Computed values

r2SCAN predicts that the 121Sb Mössbauer spectrum of Zr3SbN (space group Cmcm) has a δ(Sb) relative to InSb of 2.15 mm/s, a quadrupolar coupling constant at the Sb nucleus of -1.95 mm/s, an electric field gradient (EFG) Vzz at antimony nuclei of 4.44 ×10²¹ V/m² and a (Vxx − Vyy)/Vzz at the Sb site of 0.29.

derived from AMSET without the carriers' screening of phonons (r2SCAN's bands fitted to HSE06's, with spin-orbit coupling), and from the phonons' Boltzmann equation (r2SCAN+rVV10) gives InAc3S6 (space group Cmc21, #36) a ZT_max (n-type, T = 900 K, κph scaled from 300 K) of 0.19.

r2SCAN predicts that BaAu2SnSi (space group P4/nmm) has an occupation n_5p per Sn atom of 2.9, a centroid of the occupied Sn 5p PDOS (EF = 0) of -3.00 eV, an occupation n_3p per Si atom of 3.3 and a centroid of the occupied Si 3p PDOS (EF = 0) of -3.15 eV.

r2SCAN+rVV10 gives a Fd-3m TiW(100) [bcc (100)]/Pnma BiF3(010) junction (remark: this method failed a lab check: work of separation) an ideal work of separation (W_sep) of 2.19 J/m².

DD-RSH-CAM gives a missing lithium atom in wurtz-stannite CdLi2SiS4 (remark: further charges may be stable) a (+1/−1) thermodynamic transition level above the valence band edge of 1.45 eV and a (+1/−1) thermodynamic transition level below the conduction band edge of 3.31 eV.

r2SCAN predicts that Al2PdBaO5 (space group P21/c, #14) has a volumetric mass density of 4.50 g cm⁻³, an energy relative to the most stable decomposition products of 63 meV per atom and a cohesive energy Ec of 5.71 eV/atom.

r2SCAN gives ScBiO3 (space group Pnma, #62) an rms atomic displacement of bismuth per Cartesian direction at 298 K of 0.084 Å, an rms atomic displacement of scandium per Cartesian direction at 298 K of 0.069 Å and an rms atomic displacement of oxygen per Cartesian direction at 298 K of 0.091 Å.

v2-sregTM predicts that NbGaF6 (space group Fm-3m) (remark: doubtful) has an electron effective mass of 5.74 m₀.

r2SCAN predicts that TaFeIrAl (space group F-43m) (remark: without LO-TO splitting) has a highest Γ-point phonon frequency of 304 1/cm.

r2SCAN predicts that In2GeS4 (space group C2/m, #12) has an energy above hull (E_hull) of 80 meV per atom, a cohesive energy Ec of 3.48 eV/atom and a volumetric mass density of 4.57 g cm⁻³.

PET-MAD-S 1.6 (machine-learned potential) gives SnAg6Au5 (space group Immm, #71) (remark: without LO-TO splitting) a highest Γ-point phonon frequency of 146 1/cm.

r2SCAN+rVV10, from the optical spectrum predicts that NiAs-type ScTe (space group P63/mmc) (wavelength: 633, thickness: 10) has an intraband plasma frequency of 3.19 eV.

r2SCAN gives GaCr3N (space group P-4m2, #115) a closest Cr–N contact distance of 1.98 Å and a closest Cr–Ga contact distance of 2.66 Å.

r2SCAN predicts that Sn4CuNiCa2 (space group Amm2, #38) has an optical dielectric constant (real part, 633 nm) of 2.7 and an imaginary part of the dielectric function at 633 nm of 15.

r2SCAN+rVV10 predicts that C6H6CuIN2O (space group P21/c, #14) has a theoretical Eg (direct) of 0.96 eV and a theoretical Eg (with SOC) of 0.70 eV.

vdW-DF3-opt2 gives gray As (space group R-3m) (-1% uniaxial strain along [1-100]) a softest optical mode frequency at q = 0 (negative if unstable) of 173.7 1/cm.

GW (G₀W₀@r2SCAN) gives Mg4HgSe2Te3 (space group R3m, #160) (+0.8% uniaxial deformation along [11-20]) a theoretical lowest direct band-gap energy E_dir of 1.798 eV.

In experiments on CuI (zincblende, F-43m), the zone-centre LO phonon is 151 cm⁻¹ (40 K). r2SCAN+rVV10 and r2SCAN predicts that CuI (space group P-3m1) has a frequency of the strongest IR mode of 86 1/cm, an absolute infrared intensity of the most intense band of 45.6 km/mol, an IR intensity summed over all modes of 57.2 km/mol and an ωLO,max of 175 1/cm.

r2SCAN predicts that Pt2NiGe3 (space group C2/m, #12) has a density of states at the Fermi energy including spin-orbit interaction of 0.39 per eV per atom.

HSE06 with independent particles, at long wavelengths predicts that Mn2PbTlSeBr5 (space group Amm2, #38) (wavelength: 193) has a static refractive index (HSE06, independent-particle approximation) of 2.24 and a long-wavelength birefringence in the independent-particle approximation with HSE06 bands of 0.030.

PBEsol gives Al2AgAu2Sr (space group P-3m1, #164) a C33 of 87.68 GPa, a C44 of 30.40 GPa, a ν (Hill average) of 0.288, a longitudinal wave speed cL in a polycrystal of 3.797 km s⁻¹, a polycrystalline transverse sound velocity of 2.073 km s⁻¹ and a θD^el of 250.9 K.

HSE06 predicts that AlMgAsO (space group Pca21, #29) has an electron effective mass of 0.23 m₀.

r2SCAN+D3(BJ) gives V2TiC2 (space group Immm, #71) a cell volume per atom of 10.9 A^3/atom.

In experiments on ZnO (P63mc), the highest zone-centre phonon is 552 cm⁻¹ (the silent B1 mode, at 10 K, by inelastic neutron scattering, on a single crystal). MACE-MPA-0 (machine-learned potential) gives ZnO (space group R3m) (remark: without LO-TO splitting) a highest Γ-point phonon frequency of 509 1/cm.